Computed values

monoclinic arsenic selenide (P2₁/c, #14) was studied in r²SCAN+rVV10, where its formation energy equals -0.14 eV/atom. Experiment gives As2Se3 (P21/c) a formation enthalpy of -85.9 kJ/mol (at 298 K, by fluorine combustion calorimetry).